DFT results

crystal  symmetry  functional  result  lab value
YRh2Zn4  P42/mnm  r2SCAN meta-GGA  energy above the convex hull 38 meV atom⁻¹; cohesive energy (E_coh) 3.49 eV atom⁻¹; DOS at EF 0.43 per eV per atom; bare Sommerfeld coefficient 7.07 mJ/(mol K²); theoretical density 8.14 g/cm^3  -
Au2GeTe  R-3m  r2SCAN meta-GGA  energy above the convex hull 136 meV atom⁻¹; cohesive energy (E_coh) 3.17 eV atom⁻¹; DOS at EF 0.45 per eV per atom; bare Sommerfeld coefficient 4.28 mJ/(mol K²); theoretical density 11.48 g/cm^3; ΔEf with SOC 0.079 eV atom⁻¹  -
Am2AuPd3Si4  P-4m2  r2SCAN meta-GGA  energy above the convex hull 0.0 meV atom⁻¹; cohesive energy (E_coh) 4.65 eV atom⁻¹; DOS at EF 0.61 per eV per atom; bare Sommerfeld coefficient 14.4 mJ/(mol K²); theoretical density 10.38 g/cm^3; ΔEf with SOC -0.767 eV atom⁻¹  -
BiEu2FeO7  Imma  r2SCAN+U  energy above the convex hull 1 meV atom⁻¹; DOS at EF 0.34 per eV per atom; bare Sommerfeld coefficient 8.8 mJ/(mol K²); theoretical density 7.77 g/cm^3; ΔEf with SOC -2.220 eV atom⁻¹  -
FePd4Zn  P4/mmm  r2SCAN meta-GGA  energy above the convex hull 11 meV atom⁻¹; cohesive energy (E_coh) 4.07 eV atom⁻¹; DOS at EF 0.39 per eV per atom; bare Sommerfeld coefficient 5.52 mJ/(mol K²); theoretical density 10.59 g/cm^3  -
In4S2Se3  C2/m  r2SCAN+rVV10  energy above the convex hull 57 meV atom⁻¹; cohesive energy (E_coh) 3.41 eV atom⁻¹; DOS at EF 0.22 per eV per atom; bare Sommerfeld coefficient 4.59 mJ/(mol K²); theoretical density 5.76 g/cm^3  -
AuIn3Mg12  P4/mmm  r2SCAN meta-GGA  energy above the convex hull 28 meV atom⁻¹; cohesive energy (E_coh) 2.11 eV atom⁻¹; DOS at EF 0.35 per eV per atom; bare Sommerfeld coefficient 13.1 mJ/(mol K²); theoretical density 4.05 g/cm^3; ΔEf with SOC -0.169 eV atom⁻¹  -
AlGaHf2  P2_1/m  r2SCAN meta-GGA  energy above the convex hull 39 meV atom⁻¹; cohesive energy (E_coh) 5.29 eV atom⁻¹; DOS at EF 0.52 per eV per atom; bare Sommerfeld coefficient 4.88 mJ/(mol K²); theoretical density 10.19 g/cm^3; ΔEf with SOC -0.501 eV atom⁻¹  -
Ca2Cu3Ga4Pd  P-4m2  r2SCAN meta-GGA  energy above the convex hull 25 meV atom⁻¹; cohesive energy (E_coh) 3.57 eV atom⁻¹; DOS at EF 0.42 per eV per atom; bare Sommerfeld coefficient 10.0 mJ/(mol K²); theoretical density 6.16 g/cm^3  -
CoFe3  P-1  r2SCAN meta-GGA  energy above the convex hull 16 meV atom⁻¹; cohesive energy (E_coh) 4.80 eV atom⁻¹; DOS at EF 0.32 per eV per atom; bare Sommerfeld coefficient 3.00 mJ/(mol K²); theoretical density 8.20 g/cm^3  -
Cs2Cu3F12Sc  C2/m  r2SCAN meta-GGA  energy above the convex hull 2 meV atom⁻¹; cohesive energy (E_coh) 4.21 eV atom⁻¹; DOS at EF 0.10 per eV per atom; bare Sommerfeld coefficient 4.5 mJ/(mol K²); theoretical density 4.31 g/cm^3  -
MgSn4Te5  R-3m  r2SCAN+rVV10  energy above the convex hull 26 meV atom⁻¹; cohesive energy (E_coh) 3.23 eV atom⁻¹; DOS at EF 0.002 per eV per atom; bare Sommerfeld coefficient 0.04 mJ/(mol K²); theoretical density 6.15 g/cm^3; ΔEf with SOC -0.394 eV atom⁻¹  -
MnRh5S  P4/mmm  r2SCAN meta-GGA  energy above the convex hull 79 meV atom⁻¹; cohesive energy (E_coh) 5.01 eV atom⁻¹; DOS at EF 0.77 per eV per atom; bare Sommerfeld coefficient 12.74 mJ/(mol K²); theoretical density 10.22 g/cm^3  -
Fe3Ir  Fm-3m  r2SCAN meta-GGA  energy above the convex hull 7 meV atom⁻¹; cohesive energy (E_coh) 5.44 eV atom⁻¹; DOS at EF 0.28 per eV per atom; bare Sommerfeld coefficient 2.68 mJ/(mol K²); theoretical density 11.74 g/cm^3; ΔEf with SOC -0.157 eV atom⁻¹  -
SrPdAu  Imma  r2SCAN meta-GGA  energy above the convex hull 20 meV atom⁻¹; cohesive energy (E_coh) 3.81 eV atom⁻¹; DOS at EF 0.24 per eV per atom; bare Sommerfeld coefficient 1.68 mJ/(mol K²); theoretical density 10.13 g/cm^3; ΔEf with SOC -0.716 eV atom⁻¹  -
Hf3NbZn8  P3m1  r2SCAN meta-GGA  energy above the convex hull 12 meV atom⁻¹; cohesive energy (E_coh) 3.37 eV atom⁻¹; DOS at EF 0.45 per eV per atom; bare Sommerfeld coefficient 12.8 mJ/(mol K²); theoretical density 10.1 g/cm^3; ΔEf with SOC -0.261 eV atom⁻¹  -
FeIr2  I4_1/amd  r2SCAN meta-GGA  energy above the convex hull 49 meV atom⁻¹; cohesive energy (E_coh) 6.40 eV atom⁻¹; DOS at EF 0.74 per eV per atom; bare Sommerfeld coefficient 5.19 mJ/(mol K²); theoretical density 17.84 g/cm^3; ΔEf with SOC -0.097 eV atom⁻¹  -
Te3Y2Yb  P-3m1  r2SCAN+rVV10  energy above the convex hull 11 meV atom⁻¹; cohesive energy (E_coh) 4.73 eV atom⁻¹; DOS at EF 0.45 per eV per atom; bare Sommerfeld coefficient 6.30 mJ/(mol K²); theoretical density 6.96 g/cm^3; ΔEf with SOC -1.634 eV atom⁻¹  -
Br6CaCuRb2  P4/mmm  r2SCAN+rVV10  energy above the convex hull 59 meV atom⁻¹; cohesive energy (E_coh) 3.28 eV atom⁻¹; DOS at EF 0.10 per eV per atom; bare Sommerfeld coefficient 2.2 mJ/(mol K²); theoretical density 3.97 g/cm^3  -
LaNbRu2Ta  I-4m2  r2SCAN meta-GGA  energy above the convex hull 86 meV atom⁻¹; cohesive energy (E_coh) 6.45 eV atom⁻¹; DOS at EF 0.73 per eV per atom; bare Sommerfeld coefficient 8.55 mJ/(mol K²); theoretical density 9.79 g/cm^3; ΔEf with SOC -0.268 eV atom⁻¹  -
Ti3Ir2CuGaAl2  Amm2  r2SCAN meta-GGA  energy above the convex hull 28 meV atom⁻¹; cohesive energy (E_coh) 5.44 eV atom⁻¹; DOS at EF 0.27 per eV per atom; bare Sommerfeld coefficient 5.85 mJ/(mol K²); theoretical density 8.92 g/cm^3; ΔEf with SOC -0.745 eV atom⁻¹  -
CaMgPd2  P4/mmm  r2SCAN meta-GGA  energy above the convex hull 50 meV atom⁻¹; cohesive energy (E_coh) 3.64 eV atom⁻¹; DOS at EF 0.39 per eV per atom; bare Sommerfeld coefficient 3.64 mJ/(mol K²); theoretical density 6.22 g/cm^3  -
BCrFe  P-62m  r2SCAN meta-GGA  energy above the convex hull 135 meV atom⁻¹; cohesive energy (E_coh) 4.93 eV atom⁻¹; DOS at EF 0.50 per eV per atom; bare Sommerfeld coefficient 3.51 mJ/(mol K²); theoretical density 7.21 g/cm^3  -
BCaRu  P-6m2  r2SCAN meta-GGA  energy above the convex hull 82 meV atom⁻¹; cohesive energy (E_coh) 5.14 eV atom⁻¹; DOS at EF 0.31 per eV per atom; bare Sommerfeld coefficient 2.22 mJ/(mol K²); theoretical density 5.12 g/cm^3  -
RhSiTi  P-62m  r2SCAN meta-GGA  energy above the convex hull 22 meV atom⁻¹; cohesive energy (E_coh) 5.93 eV atom⁻¹; DOS at EF 0.75 per eV per atom; bare Sommerfeld coefficient 5.31 mJ/(mol K²); theoretical density 6.92 g/cm^3  -
As2CaNi2  I4/mmm  r2SCAN meta-GGA  energy above the convex hull 0.0 meV atom⁻¹; cohesive energy (E_coh) 4.15 eV atom⁻¹; DOS at EF 0.46 per eV per atom; bare Sommerfeld coefficient 5.45 mJ/(mol K²); theoretical density 6.25 g/cm^3  Sommerfeld coefficient 9.3 mJ/(mol K²) (from 2 to 10 K, from the heat capacity, on a single crystal)
C2GaSbV4  P-6m2  r2SCAN meta-GGA  energy above the convex hull 107 meV atom⁻¹; cohesive energy (E_coh) 5.34 eV atom⁻¹; DOS at EF 0.53 per eV per atom; bare Sommerfeld coefficient 9.92 mJ/(mol K²); theoretical density 6.84 g/cm^3; ΔEf with SOC -0.424 eV atom⁻¹  -
MoNb3Ru  Cmcm  r2SCAN meta-GGA  energy above the convex hull 0.0 meV atom⁻¹; cohesive energy (E_coh) 6.50 eV atom⁻¹; DOS at EF 0.43 per eV per atom; bare Sommerfeld coefficient 5.10 mJ/(mol K²); theoretical density 9.53 g/cm^3  -
Ge2LuMn2  I4/mmm  r2SCAN meta-GGA  energy above the convex hull 0.0 meV atom⁻¹; cohesive energy (E_coh) 4.21 eV atom⁻¹; DOS at EF 0.62 per eV per atom; bare Sommerfeld coefficient 7.35 mJ/(mol K²); theoretical density 8.28 g/cm^3  -
Ba2AgAu  P21/m  r2SCAN meta-GGA  energy above the convex hull 0.0 meV atom⁻¹; cohesive energy (E_coh) 3.12 eV atom⁻¹; DOS at EF 0.63 per eV per atom; bare Sommerfeld coefficient 5.92 mJ/(mol K²); theoretical density 6.91 g/cm^3; ΔEf with SOC -0.526 eV atom⁻¹  -
Y3NiPt2Sn3  P-62m  r2SCAN meta-GGA  energy above the convex hull 0.0 meV atom⁻¹; cohesive energy (E_coh) 5.29 eV atom⁻¹; DOS at EF 0.28 per eV per atom; bare Sommerfeld coefficient 6.03 mJ/(mol K²); theoretical density 9.43 g/cm^3; ΔEf with SOC -1.034 eV atom⁻¹  -
Hf2Sc5Zr5  P-1  r2SCAN meta-GGA  energy above the convex hull 58 meV atom⁻¹; cohesive energy (E_coh) 5.07 eV atom⁻¹; DOS at EF 1.14 per eV per atom; bare Sommerfeld coefficient 32.3 mJ/(mol K²); theoretical density 6.09 g/cm^3; ΔEf with SOC 0.039 eV atom⁻¹  -